* AlIn2P2As (I-4m2, tetragonal): DFT-PBEsol lowest optical phonon at the zone centre (negative if imaginary) 55.30 cm⁻¹, mean linear thermal expansion coefficient at 300 K 4.153 10⁻⁶/K, mean Grüneisen parameter at 300 K 0.562, heat capacity at constant pressure at 300 K 135.06 J/(mol K), entropy at 298.15 K 185.34 J/(mol K)
* BaHgO2 (P6_3/mmc, hexagonal): PBEsol, harmonic ratio of the lowest phonon gap's upper edge to its lower (1 if there is no gap) by PBEsol 1.8, zero-point energy by PBEsol 41.8 meV per atom, vibrational entropy at 298 K by PBEsol 138.8 J/(mol K)
* CsCl-type YZn: DFT-PBEsol mean linear thermal expansion coefficient at 300 K 12.14 10⁻⁶/K, mean Grüneisen parameter at 300 K 1.261, heat capacity at constant pressure at 300 K 50.62 J/(mol K), entropy at 298.15 K 83.98 J/(mol K)
* LuZn12 (I4/mmm): PBEsol, quasi-harmonic to first order, at constant pressure, with the electrons' part, if any heat capacity at constant pressure at 300 K by PBEsol 326 J/(mol K)
* CsCl-type RuAl: DFT (LDA) mean linear thermal expansion coefficient at 300 K 7.589 10⁻⁶/K, mean Grüneisen parameter at 300 K 1.848, heat capacity at constant pressure at 300 K 45.64 J/(mol K), entropy at 298.15 K 50.18 J/(mol K)
* ordered GaP0.5As0.5 (P3m1, trigonal): PET-OMAD-S (machine-learned potential) lowest optical phonon at the zone centre (negative if imaginary) 59.54 cm⁻¹, mean linear thermal expansion coefficient at 300 K 6.595 10⁻⁶/K, thermal expansion coefficient across the c axis at 300 K 4.136 10⁻⁶/K, thermal expansion coefficient along the c axis at 300 K 11.51 10⁻⁶/K, mean Grüneisen parameter at 300 K 0.784, heat capacity at constant pressure at 300 K 45.62 J/(mol K) [experimental value: GaP0.5As0.5 (alloy, F-43m): linear thermal expansion coefficient 5.91 10⁻⁶/K (lattice constant measurements)]
* scheelite-type PbWO4 (I4_1/a, tetragonal): PET-OMAD-S (machine-learned potential) lowest optical phonon at the zone centre (negative if imaginary) 48.96 cm⁻¹, mean linear thermal expansion coefficient at 300 K 15.28 10⁻⁶/K, mean Grüneisen parameter at 300 K 1.431, heat capacity at constant pressure at 300 K 121.08 J/(mol K), entropy at 298.15 K 168.90 J/(mol K) [experimental value: linear thermal expansion coefficient 12.8 10⁻⁶/K (single crystal, in the basal plane, 298 to 1173 K), heat capacity 119.9 J/(mol K) (298 K), standard entropy 167.4 J/(mol K) (298 K)]
* SrOsB4 (Cmmm, orthorhombic): a learned potential, quasi-harmonic to first order, at constant pressure, on a structure that the potential relaxed and DFT didn't heat capacity at constant pressure at 300 K by a learned potential 102.6 J/(mol K)